Computed values

Na₂LiN₃O₆ (Imm2) was studied in DFT-PBEsol, where its V/N equals 12 Å³/atom. Within DFT-PBEsol, ZrTa₂C₂ (R3̄m) is found to have a formation energy from the elements of -0.8 eV per atom. Rb₂VO₃ (Cmcm) was studied in r²SCAN+U, where its D_calc equals 4.39 g/cc. Within PET-OMAD-S (machine-learned potential), YPb₂TaO₆ (Amm2) (uniaxial ε_[010] = +4.5%, ε⊥ = 0) (remark: without LO-TO splitting) is found to have a maximum zone-center phonon frequency (no LO-TO splitting) of 759 cm^-1. NH₄In₂I₃ (P3m1) was studied in DFT (r2SCAN), where its V/N equals 23 Å³/atom. layered α-lithium aluminate (under uniaxial strain of -1.5% in the [0001] direction) was studied in rigid-ion Morse (force field) (remark: without LO-TO splitting), where its maximum zone-center phonon frequency (no LO-TO splitting) equals 859 cm^-1. Within DFT (r2SCAN), BaCa2H6 (P-62m) is found to have a V/N of 14 Å³/atom. Within r²SCAN+rVV10, Heusler ZrCu₂Al (remark: doubtful: it includes the strain energy of another functional's geometry) is found to have a formation energy from the elements of -0.4 eV per atom. Within r²SCAN+rVV10, delta-TiH2 (Fm-3m) (no spin) is found to have a formation energy from the elements of -0.6 eV per atom. Measurements on TiH2 (Fm-3m) find a formation enthalpy of -140 kJ/mol. Within DFT-PBEsol, ordered CsBr₀.₂₅Cl₀.₇₅ (Im3̄m) is found to have a D_calc of 4.273 g/cc, a mean nearest-neighbour (NN) spacing of 3.565 Å, a length of lattice vector a of 8.233 Å, a mean interatomic distance between chlorine and its 8 nearest neighbouring atoms of 3.565 Å and a mean interatomic distance between bromine and its 8 nearest neighbouring atoms of 3.565 Å. Within self-consistent phonons (a learned potential corrected by PBEsol, on DFT's structure as the potential relaxed it when warm), cubic cesium germanium iodide (Pm3̄m) (temperature: 300) is found to have a lowest static phonon frequency in the supercell at room temperature from SCPH with a PBEsol-corrected machine-learning potential of 14 cm^-1, a static-limit frequency of the softest cell-doubling zone-boundary mode at room temperature from SCPH with a PBEsol-corrected interatomic potential of 14 cm^-1, a static frequency ω of the lowest-lying q = 0 optical phonon at room temperature by SCPH on a PBEsol-corrected potential of 18 cm^-1, a lowest static ω_opt(Γ) if that mode is polar (SCPH, 300 K, PBEsol-corrected potential) of 18 cm^-1, a σ^A(300 K) from SCPH with the geometry optimized by a PBEsol-corrected ML potential of 0.63 and a lattice vibrational contribution to the free energy at room temperature within SCPH on a PBEsol-corrected potential of -105.1 meV/atom. Within DFT (r2SCAN), BaPbTi₂O₆ (P4mm) is found to have a net magnetic moment μ of 0.0 μB per atom. half-Heusler TiNiGe (F4̄3m) was studied in DFT-PBE, where its bulk elastic modulus equals 146 GPa. Na₄Cu₄Se₃S (P6₃/mmc) was studied in DFT (r2SCAN), where its V/N equals 19 Å³/atom. Within DFT-PBE, AgPb (P4/mmm) is found to have a V/N of 24 Å³/atom. Within HSE06 with spin-orbit coupling, Na₂BaPb (Pmmn) is found to have an energy gap Eg from HSE06 with spin-orbit interaction of 0.00 eV, a signed inversion gap at the HSE06 level (positive if normal, negative if inverted) of -0.13 eV and a HSE06 topologically non-trivial gap of 0.00 eV. Within DFT (r2SCAN), NaPd₂In (I4/mmm) is found to have a D_calc of 8.53 g/cc, a formation energy ΔEcp relative to the most competing phases of 32 meV/atom, a cohesive energy of 3.33 eV per atom and a density of states at the Fermi level of 0.25 per eV per atom. molybdenum pentoxide (Mo₂O₅) (C2/m) was studied in r²SCAN+U, where its largest atom-resolved magnetic moment equals 0.40 μ_B and its μ_0M_s equals 0.00 T. B2 cobalt aluminide (Pm3̄m) was studied in MACE-MPA-0 (machine-learned potential), where its longitudinal wave speed cL in a polycrystal equals 7.475 km s⁻¹, its transverse sound velocity vt of the polycrystalline aggregate equals 4.339 km s⁻¹ and its Debye temperature (elastic) equals 633.7 K. In the lab, CoAl (Pm-3m) shows a Debye temperature of 630 K (calorimetric, adiabatic low-temperature calorimetry). Mn₂AsSe (I4₁/amd) was studied in DFT (r2SCAN) (remark: the magnetic order is undecided), where its net magnetic moment μ equals 2.2 μB per atom. AlB2-type tantalum diboride (uniaxial ε_[112̄0] = -3.6%, ε⊥ = 0) was studied in DFT-PBE, where its electronic density of states near the Fermi level (within about 0.2 eV) equals 0.332 states/eV per atom, its mean magnitude of the group velocity on the Fermi surface equals 8.715 10⁵ m/s, its strain energy equals 25.72 meV/atom and its σ (uniaxial, tension positive) equals -24.71 GPa. L12 Pt₃Sn was studied in DFT (r2SCAN), where its net magnetic moment μ equals 0.0 μB per atom. barium hexaselenohypodiphosphate (Ba₂P₂Se₆) (P2₁/c) was studied in r²SCAN+rVV10 (remark: without LO-TO splitting), where its maximum zone-center phonon frequency (no LO-TO splitting) equals 482 cm^-1. Within r²SCAN+U, Na₂BeVF₆ (Fm3̄m) is found to have a theoretical electronic band gap of 2.4 eV.